TiP2O7 in P21/c was studied in HSE06, where its theoretical least direct gap equals 4.64 eV and its theoretical band gap with spin-orbit coupling equals 4.63 eV.
orthorhombic AgAu₂CdBa in F222 was studied in r2SCAN, where its density of states within about 0.4 eV of the Fermi level equals 0.398 states/eV per atom.
Within r2SCAN, monoclinic Os₂BiO₆ in C2/c is found to have an electrons per atom (filled shells, Bi 6s) of 1.7, a band centre from the Fermi level (filled shells, Bi 6s) of -9.72 eV, an electrons per atom (filled shells, Bi 6p) of 1.3, a band centre from the Fermi level (filled shells, Bi 6p) of -5.14 eV, an electrons per atom (filled shells, Os 5d) of 5.5 and a band centre from the Fermi level (filled shells, Os 5d) of -4.69 eV.
Within r2SCAN, a (114)-oriented tetragonal Zn₃SiAs₂Se₂ surface in P4̄m2 is found to have a surface ionization energy of 5.5 eV.
tetragonal SnZn₃Rh₄ in I4/mmm was studied in PBEsol, where its lowest optical phonon at the zone centre (negative if imaginary) equals 119.0 cm⁻¹.
Free carriers (electrons) in monoclinic SnPtS₄ in P2/m was studied in HSE06 + SOC, where its Seebeck coefficient at 900 K (doping 1e+18 per cm³) equals -745 μV/K, its Seebeck coefficient at 900 K (doping 1e+19 per cm³) equals -547 μV/K, its Seebeck coefficient at 900 K (doping 1e+20 per cm³) equals -351 μV/K and its Seebeck coefficient at 900 K (doping 1e+21 per cm³) equals -169 μV/K.
monoclinic EuLaI₄ in C2/c (at 300 K) was studied in r²SCAN+rVV10, where its frequency below which heat is carried (50%) equals 27 cm-1 and its frequency below which heat is carried (90%) equals 81 cm-1.
Within r2SCAN, orthorhombic Zn₂PbSiN₄ in Pmn2₁ is found to have a density of 7.17 g/cm³, an energy above competing phases of 216 meV/atom and a cohesive energy of 3.97 eV/atom.
BaAu2B2 in I4/mmm was studied in r2SCAN, where its density of states within about 0.2 eV of the Fermi level equals 0.333 states/eV per atom, its Drude plasma energy (mean over directions) equals 5.443 eV, its Drude plasma energy (in the basal plane) equals 6.104 eV, its Drude plasma energy (along c) equals 3.790 eV, its resistivity times mean free path, ρλ (mean over directions) equals 14.20 10⁻¹⁶ Ω m² and its resistivity times mean free path, ρλ (in the basal plane) equals 11.99 10⁻¹⁶ Ω m².
Free carriers (electrons) in high-pressure clinoenstatite (magnesium metasilicate) was studied in HSE06 + SOC, where its highest power factor over relaxation time (300 K) equals 2.7 ×10¹⁰ W/(m K² s), its highest power factor over relaxation time (600 K) equals 7.5 ×10¹⁰ W/(m K² s) and its highest power factor over relaxation time (900 K) equals 14 ×10¹⁰ W/(m K² s).
CoNi8 in I4/mmm was studied in r2SCAN, where its percent change of axes for 1 percent of volume (a) equals 0.32 and its percent change of axes for 1 percent of volume (c) equals 0.35.
hexagonal Sn₂Ir₃Sr in P6/mmm was studied in r2SCAN, where its mean Bader charge (Sr) equals 1.45 e, its mean Bader charge (Ir) equals -0.92 e and its mean Bader charge (Sn) equals 0.66 e.
cubic Na₃SbSe₃ in P2₁3 was studied in r²SCAN+rVV10 (remark: without LO-TO splitting), where its highest zone-center phonon frequency equals 227 cm⁻¹. When it is measured, the highest zone-centre phonon is 214 cm⁻¹ (powder, FT-Raman).
Within r²SCAN+rVV10, hexagonal scandium monobismuthide in P6₃/mmc is found to have a formation energy of -0.9 eV per atom.
Sr2UN3 in Fddd was studied in r2SCAN, where its mean Bader basin volume (Sr) equals 17.5 Å³, its mean Bader basin volume (U) equals 17.0 Å³ and its mean Bader basin volume (N) equals 16.5 Å³.
Within r2SCAN, tetragonal Ag₄LiCl₅ in I4/m is found to have a lowest optical phonon at the zone centre (negative if imaginary) of 14.86 cm⁻¹.